First-principles data

Calculations on Heusler GaCo₂Fe (+2.4% biaxial strain in (001), no Poisson relaxation) with HSE yield a calculated energy gap of 0.00 eV. Measurements on unstrained GaCo2Fe (Fm-3m) find a band gap of 0 eV (metallic, no gap).
With r2SCAN+U+rVV10, we obtain for SnMnCaBr₆ (P3̄1c) a calculated energy gap of 3.04 eV.
With optB88-vdW, we obtain for In₅As₄Sb (R3m) a calculated energy gap of 0.00 eV.
With HSE, we obtain for rhombohedral SbI3 (R-3) a calculated energy gap of 2.61 eV. In the lab, SbI3 (R-3) shows a band gap of 2.3 eV.
With r²SCAN, we obtain for CrPd9Sb2 (P4/mmm) a calculated energy gap of 0.00 eV.
Calculations on RbPBr₆ (C2/m) (biaxially strained by +1.5% in the (001) plane) with MS1 yield a calculated energy gap of 1.05 eV.
With PBEsol+D3(BJ), we obtain for MgIn2S4 (P-42m) a calculated energy gap of 1.74 eV.
With HSE, we obtain for the random-alloy phase of AgIn(Se₀.₃₇₅S₀.₆₂₅)₂ (I4̄2d) a calculated energy gap of 1.27 eV.